compound	space group	system	functional	remark	result	observed
monoclinic In6Se7	No. 11	-	r2SCAN+rVV10	-	calculated bandgap 0.00 eV	band gap = 0.52 eV (thermal activation of intrinsic conductivity)
a-S0.51Ge0.23As0.2In0.06	-	-	r2SCAN+rVV10	a learned potential made the glass	mass per unit volume 3.58 g/cm^3	-
orthorhombic HfZnBa2Se5	No. 36	-	r2SCAN+rVV10	-	energy above the convex hull 29 meV per atom; atomization energy per atom 4.70 eV/atom; theoretical density 6.10 g/cm^3; formation enthalpy with spin-orbit coupling -1.772 eV/atom	-
cubic Cu3AsSe4	No. 215	uniaxially strained by -2% along [001]	DFT-r2SCAN	-	V/N 21.4 Å3/atom	-
monoclinic ReNa2K3O6	No. 12	-	DFT-HSE06	-	calculated minimum vertical gap between the valence and conduction bands 3.76 eV; calculated E_g (with SOC) 3.61 eV; calculated E_g^dir (with SOC) 3.69 eV	-
tetragonal CuAgBa2Te2F2	No. 115	-	DFT-r2SCAN	-	V/N 24.1 Å3/atom	-
rhombohedral Zn2RuMgY4	No. 166	-	DFT-r2SCAN	-	average imaginary part of the interband relative permittivity (800–2500 nm) 30	-
cubic NF3	No. 198	-	DFT-HSE06	-	calculated minimum vertical gap between the valence and conduction bands 9.30 eV	-
NiAs-type MnSb	P63/mmc	-	DFT-r2SCAN	-	maximum on-site magnetic moment 3.90 Bohr magnetons; saturation magnetization 1.00 T; unsigned degree of spin polarisation at E_F 5 %; energetic preference for ferromagnetism over the lowest-lying alternative ordering 80 meV per magnetic atom	ordered moment = 3.3 μB (NiAs type, powder, for Mn, 293 K, magnetic form factor extrapolated to zero scattering vector, neutron diffraction), saturation magnetisation = 0.892 T (hexagonal)
triclinic C12H10N2O4S	No. 2	-	r2SCAN+rVV10	-	average C Bader charge 0.03 e; average H Bader charge 0.13 e; average O Bader charge -0.94 e; average N Bader charge -0.56 e; average S Bader charge 3.15 e	-
Nb6MnMg	Pm-3	-	PET-OMat-S (machine-learned potential)	-	E_form 0.18 eV/atom	-
TlHf2C MAX phase	-	-	DFT-r2SCAN	-	E_form -0.72 eV/atom	-
trigonal ordered Cd0.5Zn0.5Te	No. 156	electron transport	r2SCAN + spin-orbit coupling	-	thermoelectric power (TEP) at 300 K with doping of 1e+18 per cubic centimetre -215 uV/K; thermoelectric power (TEP) at 300 K with doping of 1e+19 per cubic centimetre -73 uV/K; thermoelectric power (TEP) at 300 K with doping of 1e+20 per cubic centimetre -24 uV/K	-
Sr2MnO3Cl	P4/nmm	-	r2SCAN+U	-	ε″ (interband, 3 eV) 0.28; ε″ (interband, 5 eV) 1.8	-
CeInGa2I6	R3	-	r2SCAN+U	-	Ce–I nearest-neighbor distance 3.14 Å; Ga–I nearest-neighbor distance 3.23 Å; In–I nearest-neighbor distance 3.45 Å	-
InN	-	H_i center	DFT-HSE06	-	(0/+) level relative to the valence band maximum 0.67 eV; (0/+) level's depth below the conduction band minimum 0.00 eV	-